Crystal; Symmetry; Case; Theory; Remark; Result; experiment
TaFe₃Ru₄; P6̄m2; -; r²SCAN; -; ΔEf 0.1 eV per atom; -
CeSiO₄; I4₁/amd; -; r2SCAN + spin-orbit coupling; -; "intrinsic σ/τ along the a axis at 900 K 0.0013 ×10¹⁸ per Ω m s; c-axis electrical conductivity per relaxation time σ/τ of the undoped material at 900 K 0.00059 ×10¹⁸ per Ω m s"; -
Ti₂Pt₂GaSb; I4̄2d; -; PET-OMat-S (machine-learned potential); -; "second-order elastic constant C44 66.40 GPa; Poisson's ratio (Hill) 0.327; longitudinal sound velocity vl (polycrystalline) 4.612 km s⁻¹; S-wave velocity of the polycrystalline material 2.341 km s⁻¹; ΘD (elastic) 292.1 K"; -
HfSn₂S₅Se; Cm; 1.5 GPa; r2SCAN+rVV10; -; theoretical band-gap energy 0.8 eV; -
Zr₄NbC₄; I4/m; -; r²SCAN; -; bulk modulus B 198 GPa; -
C₁₆H₁₅NO₂; P1̄; -; r2SCAN+rVV10; -; ΔEf -0.1 eV per atom; -
Sc₉Ga₃O₂; P3̄m1; (101̄0) slab, terminated by a half-occupied layer of Sc, with ScGaO, 2 Sc and ScGa beneath; r²SCAN; -; shift of the outer Sc atoms toward the vacuum, relative to the slab midplane -0.08 Å; -
NdCo2B2; I4/mmm; -; r²SCAN; -; g(EF) 0.36 per eV per atom; -
B2 CoGa; Pm-3m; -; HISS; -; cell volume per atom 11 Å³/atom; volume = 11.98 Å³/atom (diffraction)
GaAl₂BP₄; R3m; (0001) plane strained biaxially by -1.2%; rev-vdW-DF2; -; theoretical band-gap energy 1.0 eV; -
NaBr(100) [Fm3̄m] on top of Nd₂O₂Se(0001) [P3̄m1]; -; -; r2SCAN+rVV10 with HSE06 band edges; 4f levels left out; "ΔEv (NaBr relative to Nd₂O₂Se) -2.15 eV; ΔEc (NaBr relative to Nd₂O₂Se) 0.204 eV"; -
KBiTe2; R-3m; -; r2SCAN+rVV10; -; "hole eff. mass (ab plane) 0.92 mₑ; c-axis hole effective mass 15 mₑ"; -
LaCoRh₂Ga₄; R3̄m; -; r²SCAN; -; "La 5d projected DOS at the Fermi level (states/eV per La atom) 0.67; La 4f projected DOS at the Fermi level (states/eV per La atom) 0.078; Co 3d projected DOS at the Fermi level (states/eV per Co atom) 0.72; Rh 4d projected DOS at the Fermi level (states/eV per Rh atom) 0.40; Ga 4s projected DOS at the Fermi level (states/eV per Ga atom) 0.019; Ga 4p projected DOS at the Fermi level (states/eV per Ga atom) 0.23"; -
SrTm₂O₄; Pnma; (100) slab, terminated by a half-occupied layer of Sr, with O, O, Tm₂O, O, O, Tm₂O, O, O, 2 Sr and O beneath, from the bulk band edges; r²SCAN; 4f levels left out; surface ionisation energy 4.2 eV; -
Mn2Pd3O8; C2/m; -; r2SCAN+U; -; "average Bader volume per Mn atom 11.2 Å3; average Bader volume per Pd atom 11.0 Å3; average Bader volume per O atom 12.2 Å3"; -
NaTcCl₅; C2/c; -; r2SCAN+rVV10; -; "magnitude of the Tc quadrupole coupling constant 36.8 MHz; highest pure quadrupole resonance frequency of technetium 6.07 MHz"; -
Nb₁₄FeIr; P4/mmm; -; r²SCAN; -; g(EF) 0.82 per eV per atom; -
Ba₂BiFeSe₅; Pnma; -; r2SCAN+rVV10; -; modulus of the Fe atomic spin moment with SO coupling 3.49 Bohr magnetons; -
Ca₂Pt₃Sn; R3̄m; -; r²SCAN; metallic, and in good metals electrons carry most of the heat; "electronic thermal conductivity from the Wiedemann–Franz law at room temperature 44 W/(m K); Pugh's ductility index (B/G) 2.44; longitudinal speed of sound 4.14 km s⁻¹; speed of sound (transverse waves) 2.13 km s⁻¹; mean sound velocity vm 2.39 km s⁻¹; Debye temperature 262 K; amorphous limit of the lattice thermal conductivity 0.64 W/(m K)"; -
AgZrO(PO₄); C2/c; -; r²SCAN; -; theoretical band-gap energy 3.5 eV; -
TiMnIrGe; F4̄3m; -; MACE-MPA-0+D3(BJ) (machine-learned potential); -; "Voigt–Reuss–Hill shear modulus 86.91 GPa; modulus of elasticity (Hill average) 229.3 GPa; second-order elastic constant C11 283.6 GPa; second-order elastic constant C12 175.7 GPa; second-order elastic constant C44 119.6 GPa; Poisson's ratio (Hill) 0.319"; -
Ra2P; I4/mmm; (110) surface; r2SCAN+D4; -; electron work function 1.9 eV; -
epsilon-Bi₂O₃; -; -; r2SCAN+rVV10; -; magnetization M 0.0 μ_B/atom; -
Ca2MnV2O8·2H2O; P-1; -; HSE06; -; theoretical smallest direct band-gap energy Eg,dir 3.67 eV; -